DFT results

crystal & symmetry & measured & method & remark & result \\
\hline
C$_{3}$Hf$_{2}$Zr$_{2}$ & #12 & - & r2SCAN & - & energy above hull 20 meV/atom; cohesive energy 7.65 eV/atom; states at Fermi level 0.32 per eV per atom; unenhanced Sommerfeld coefficient 5.32 mJ/(mol K²); density 9.35 g/cm³; formation energy with spin-orbit coupling -0.946 eV/atom \\
Be$_{4}$OsSi & #216 & - & r2SCAN & - & energy above hull 0.0 meV/atom; cohesive energy 5.02 eV/atom; states at Fermi level 0.004 per eV per atom; unenhanced Sommerfeld coefficient 0.06 mJ/(mol K²); density 7.82 g/cm³; formation energy with spin-orbit coupling -0.344 eV/atom \\
Cu$_{6}$NiSr$_{2}$Zn & #12 & - & r2SCAN & - & energy above hull 68 meV/atom; cohesive energy 3.34 eV/atom; states at Fermi level 0.45 per eV per atom; unenhanced Sommerfeld coefficient 10.5 mJ/(mol K²); density 6.22 g/cm³ \\
LaRhCuP2 & I-4m2 & - & r2SCAN & - & energy above hull 60 meV/atom; cohesive energy 4.99 eV/atom; states at Fermi level 0.30 per eV per atom; unenhanced Sommerfeld coefficient 3.55 mJ/(mol K²); density 7.34 g/cm³ \\
ordered Cr$_{2}$Sn$_{0.5}$Ge$_{0.5}$N & #187 & - & r2SCAN & - & energy above hull 120 meV/atom; cohesive energy 4.15 eV/atom; states at Fermi level 0.13 per eV per atom; unenhanced Sommerfeld coefficient 1.28 mJ/(mol K²); density 7.00 g/cm³; formation energy with spin-orbit coupling -0.315 eV/atom \\
LaFe2Si2 & I4/mmm & - & PBEsol+DMFT & - & electronic heat capacity coefficient γ 10.280 mJ/(mol K²) \\
Ta$_{3}$W & #10 & - & r2SCAN & - & energy above hull 28 meV/atom; cohesive energy 7.99 eV/atom; states at Fermi level 0.95 per eV per atom; unenhanced Sommerfeld coefficient 9.00 mJ/(mol K²); density 17.33 g/cm³; formation energy with spin-orbit coupling -0.034 eV/atom \\
Al$_{2}$FeIr$_{2}$PdTi$_{2}$ & #115 & - & PBEsol+DMFT & - & electronic heat capacity coefficient γ 19.960 mJ/(mol K²) \\
ordered CdSe$_{0.5}$Te$_{0.5}$ & #156 & - & PBEsol & - & entropy at 298.15 K 91.46 J/(mol K) \\
amorphous silicon-carbon-nitrogen-hydrogen (70 at.% Si, 13 at.% C, 5 at.% N and 12 at.% H, 2.350 g/cm3) & - & - & r2SCAN+rVV10 & a learned potential made the glass & vibrational entropy at 300 K 1.85 k_B per atom; zero-point energy 92.5 meV/atom \\
PtBi2 with Zn on 2 of 8 Pt sites and Pb on 5 of 16 Bi sites & - & - & r2SCAN & it fails the test of stability & volume change on forming from the elements -6.15 %; heat of formation -0.153 eV/atom; energy above competing phases 0.090 eV/atom \\
InIr$_{2}$Ti$_{6}$ & #12 & - & r2SCAN & - & energy above hull 76 meV/atom; cohesive energy 5.49 eV/atom; states at Fermi level 0.69 per eV per atom; unenhanced Sommerfeld coefficient 14.67 mJ/(mol K²); density 8.91 g/cm³; formation energy with spin-orbit coupling -0.519 eV/atom \\
stillwellite-type BGeO$_{5}$Pr & #144 & - & r2SCAN & - & vibrational entropy (50 K) 8.8 J/(mol K); vibrational entropy (100 K) 34.4 J/(mol K); vibrational entropy (200 K) 87.2 J/(mol K); vibrational entropy (298 K) 133.6 J/(mol K); vibrational entropy (600 K) 242.4 J/(mol K); vibrational entropy (1000 K) 336.0 J/(mol K) \\
Sc2AgZn3 & Fmmm & - & r2SCAN & - & energy above hull 34 meV/atom; cohesive energy 2.90 eV/atom; states at Fermi level 0.51 per eV per atom; unenhanced Sommerfeld coefficient 7.14 mJ/(mol K²); density 6.19 g/cm³ \\
S$_{3}$Zr$_{2}$ & #148 & S3Zr2 (phase not stated): density = 4.29 g/cm³ & r2SCAN & - & energy above hull 46 meV/atom; cohesive energy 5.87 eV/atom; states at Fermi level 0.40 per eV per atom; unenhanced Sommerfeld coefficient 4.65 mJ/(mol K²); density 4.39 g/cm³ \\
orthorhombic CaO$_{3}$V & #62 & density = 4.291 g/cm³ (perovskite type, X-ray cell volume) & r2SCAN+U & - & volume at 300 K 10.88 Å³/atom; density at 300 K 4.24 g/cm³; static bulk modulus 185 GPa; bulk modulus at 0 K 181 GPa; bulk modulus at 300 K 178 GPa; heat capacity at constant pressure at 300 K 99.0 J/(mol K) \\
AgAl$_{2}$Au$_{4}$Mg & #166 & - & r2SCAN & - & energy above hull 49 meV/atom; cohesive energy 3.53 eV/atom; states at Fermi level 0.25 per eV per atom; unenhanced Sommerfeld coefficient 4.72 mJ/(mol K²); density 12.14 g/cm³; formation energy with spin-orbit coupling -0.355 eV/atom \\
Pd6CuZn & P4/mmm & - & r2SCAN & - & energy above hull 25 meV/atom; cohesive energy 3.94 eV/atom; states at Fermi level 1.07 per eV per atom; unenhanced Sommerfeld coefficient 20.08 mJ/(mol K²); density 11.12 g/cm³ \\
CoGe$_{2}$MgO$_{6}$ & #2 & - & r2SCAN+U & - & vibrational entropy (50 K) 7 J/(mol K); vibrational entropy (100 K) 34 J/(mol K); vibrational entropy (200 K) 104 J/(mol K); vibrational entropy (298 K) 169 J/(mol K); vibrational entropy (600 K) 314 J/(mol K); vibrational entropy (1000 K) 434 J/(mol K) \\
CuLa$_{2}$N & #63 & - & r2SCAN & - & energy above hull 47 meV/atom; cohesive energy 4.95 eV/atom; states at Fermi level 0.67 per eV per atom; unenhanced Sommerfeld coefficient 6.28 mJ/(mol K²); density 6.90 g/cm³ \\
Co$_{16}$Ge$_{7}$Nb$_{6}$ & #225 & - & r2SCAN & - & energy above hull 111 meV/atom; cohesive energy 5.09 eV/atom; states at Fermi level 0.44 per eV per atom; unenhanced Sommerfeld coefficient 30.2 mJ/(mol K²); density 9.09 g/cm³ \\
CuNbZn$_{2}$ & #65 & - & PBEsol+DMFT & - & electronic heat capacity coefficient γ 3.628 mJ/(mol K²) \\
rutile-type ruthenia (RuO2) & - & Sommerfeld coefficient = 5.13 mJ/(mol K²) (from 1.1 to 10 K, from the heat capacity, on a single crystal) & PBEsol+DMFT & - & electronic heat capacity coefficient γ 13.329 mJ/(mol K²) \\
TiAu2Ga & P4/mmm & - & PBEsol+DMFT & - & electronic heat capacity coefficient γ 13.840 mJ/(mol K²) \\